Simulation summary

r²SCAN+rVV10 gives C10H18BF3NO3PS (P-1) a 2p orbital population per C atom (occupied states) of 3.0, a centre of gravity of the occupied C 2p states with respect to the top of the valence band of -4.64 eV, a 1s orbital population per H atom (occupied states) of 0.6, a centre of gravity of the occupied H 1s states with respect to the top of the valence band of -4.96 eV, a 2p orbital population per B atom (occupied states) of 2.0 and a centre of gravity of the occupied B 2p states with respect to the top of the valence band of -3.49 eV. HSE predicts that SrNi(CO3)2 (R-3) has a calculated minimum direct energy gap of 5.38 eV. r²SCAN predicts that MgGeO3 (Pmma) has a bandgap (r2SCAN, SOC not included) of 2.81 eV. Measurements on MgGeO3 (Pbca) find an optical gap of 5.68 eV (polycrystal, 295 K, diffuse reflectance). r²SCAN+U gives TbNi(SO4)(OH)3 (Pnma) a mass per unit volume of 4.65 g/cm³ and a formation energy ΔE_cp relative to the most competing phases of -17 meV atom⁻¹. r²SCAN+rVV10 predicts that C9H9CuNO2S (P-1) has an average atomic basin volume of nitrogen from Bader analysis of 11.3 Å3, an average atomic basin volume of hydrogen from Bader analysis of 6.4 Å3, an average atomic basin volume of copper from Bader analysis of 11.2 Å3, an average atomic basin volume of carbon from Bader analysis of 9.8 Å3, an average atomic basin volume of oxygen from Bader analysis of 12.4 Å3 and an average atomic basin volume of sulfur from Bader analysis of 25.5 Å3. r²SCAN gives the Mg-Pt-Sn compound Mg8Pt2Sn (C2/m) a 400–700 nm absorption cross section per volume of a sphere in water in the small-particle limit of 16 μm²/μm³ and a 700–1350 nm absorption cross section per volume of a sphere in water in the small-particle limit of 4.2 μm²/μm³. r²SCAN gives the La-Ni-Al compound LaNiAl5 (P4/mmm) a reflectivity at 450 nm of 60 %, a reflectivity at 550 nm of 56 %, a reflectivity at 633 nm of 51 % and a reflectivity at 650 nm of 52 %. r²SCAN predicts that MgEr on Ge(111) has an interface energy of -1.36 J/m². r²SCAN gives the Yb-Ni-Ga compound YbNiGa4 (Cmcm) a density of states at the Fermi energy of 0.37 per eV per atom. r²SCAN+rVV10 with HSE06 band edges predicts that Mg on Cd's site in MgCdTe2 (Pmn21) (in the growth that favours it most) has a formation energy (charge 0, Fermi level at VBM) of -0.01 eV. r²SCAN gives YRh3Si2 (yttrium rhodium silicide) (P6/mmm) a lattice constant a of 5.507 Å, a lattice constant c of 3.625 Å, a mass per unit volume of 7.915 g/cm³ and an average distance from each atom to its closest neighbor of 2.539 Å. r²SCAN+rVV10 gives In4I4Br (C2/m) an electronic density of states N(E_F) with SO coupling of 0.49 per eV per atom.